DFT results

[r2SCAN] Sc5NSe4 (space group I4/m): E_form = -1.80 eV/atom
[PBEsol] Si3GeSn2 (space group P3m1): E_form = 0.14 eV/atom
[r2SCAN] Sc4RhPd3 (space group P4/mmm): interband ε_2 at 0.5 eV = 39, interband ε_2 at 0.75 eV = 26, interband ε_2 at 1 eV = 18, interband ε_2 at 1.25 eV = 10, interband ε_2 at 1.5 eV = 7.5, interband ε_2 at 2 eV = 6.9
[HSE06 with spin–orbit coupling] CaGa₂P₂ (space group P6₃/mmc): intrinsic Seebeck coefficient at 600 K with DOS scattering = 602 uV/K, intrinsic Seebeck coefficient at 900 K with DOS scattering = 403 uV/K
[PBEsol] MnRhAgSn (space group F-43m): electronic density of states near the Fermi level (within about 0.2 eV) = 0.547 states/eV per atom, average Fermi velocity = 5.407 10⁵ m/s, degree of spin polarisation around E_F = -17.69 %, modulus of rigidity (Hill average) = 23.96 GPa, E_VRH = 68.16 GPa, elastic constant C11 = 148.2 GPa
[r2SCAN] Rb₃Bi₄O₁₂ (space group Im-3m): transport spin polarisation P_t (negative for minority spin) = 4 %, smallest principal plasma frequency = 2.36 eV, largest principal value of the plasma frequency tensor = 2.36 eV, resistivity–mean free path product = 32.7 10⁻¹⁶ Ω m², ρ × λ (best axis) = 32.7 10⁻¹⁶ Ω m², highest ρλ among the transport axes = 32.7 10⁻¹⁶ Ω m²
[r2SCAN+rVV10] InSn₂Bi (space group Pmmn): calculated band gap = 0.00 eV
[HSE06] NaRhZrO₄ (space group Imma), point defect Rh_Na: transition level ε(0/+) measured from the VBM = 1.75 eV, transition level ε(0/+) measured down from the CBM = 1.33 eV, transition level ε(−/0) measured from the VBM = 2.24 eV, transition level ε(−/0) measured down from the CBM = 0.84 eV
[r2SCAN] Cs₂Pa₃IrO₁₂ (space group C2/m): zz component of the Cs electric-field-gradient tensor in its principal axis system = 0.49 ×10²¹ V/m², η_Q(Cs) = 0.07, magnitude of the Cs quadrupole coupling constant = 0.041 MHz, maximum cesium nuclear quadrupole resonance (NQR) frequency = 0.009 MHz
[PBEsol] ThNp₃O₄Se₄ (space group I4mm): atomic volume = 17.3 Å3/atom
[HSE12] ZrCo₂Sb (space group P6₃/mmc): electronic density of states near the Fermi level (within about 0.2 eV) = 0.362 states/eV per atom
[r2SCAN] CsMgPO₄ (space group P2₁/c): distance between the nearest phosphorus and oxygen atoms = 1.53 angstrom, distance between the nearest magnesium and oxygen atoms = 1.91 angstrom, distance between the nearest cesium and oxygen atoms = 3.06 angstrom
[r2SCAN+rVV10] C₄₄H₂₆ (space group P-1): atomic volume = 9.2 Å3/atom; vs experiment: volume = 9.60 Å³/atom (296 K, diffraction)
[r2SCAN+rVV10] amorphous B61H31N8 at 1.175 g/cm³ (remark: a learned potential made the glass): p = -0.5 GPa
[r2SCAN+U and HSE06] CoMn2SiO4 (space group Cm): largest longitudinal component of the piezoelectric stress tensor in any direction = 0.62 C m⁻², longitudinal piezoelectric d constant maximised over direction = 12.5 pC/N, maximum shear piezoelectric response d_shear = 14.4 pC/N, hydrostatic charge coefficient d_h (absolute value) = 4.2 pC/N, maximum g_33 over all directions = 129 mV m/N, largest electromechanical coupling k_t² = 2.9 %
[r2SCAN] V2Mo5 (space group C2/m): mean atoms-in-molecules (AIM) basin volume for V = 10.8 Å3, mean atoms-in-molecules (AIM) basin volume for Mo = 16.5 Å3
[r2SCAN+rVV10] Cs₃NaAu₂As₂ (space group Pm): m_e* = 0.49 m_e
[r2SCAN+rVV10] TaSeS (space group R3m): energy cost of exfoliation per unit area (ΔE_exf) = 22.9 meV/Å², layer exfoliation energy (ΔE_exf) = 76 meV atom⁻¹, monolayer DOS at E_F = 0.52 per eV per atom, vacuum level difference between the two sides of the monolayer = 0.22 eV, single-layer total magnetization = 0.71 μB per formula unit
[r2SCAN+U] Al₂V₄O₉ (001) (space group C2/c), top layer V, then 3 O, from the bulk band edges: surface electron affinity (EA) = 3.16 eV
[r2SCAN+rVV10] Ba₃AcS₄ (space group Cmmm): calculated band gap = 0.00 eV
[r2SCAN] Ti₂In (space group I4/mmm): bulk modulus K = 106 GPa
[r2SCAN] Ba₅Pb₄SbO₁₅ (space group C2/m): calculated band gap = 0.00 eV
[r2SCAN] Hf₂TiTe₄ (space group C2/m): T_MFA = 215 K, energy span of the magnon dispersion = 117 meV
[MACE-MPA-0 (machine-learned potential)] LiCd2GaSe4 (space group I-4): E_form = -0.78 eV/atom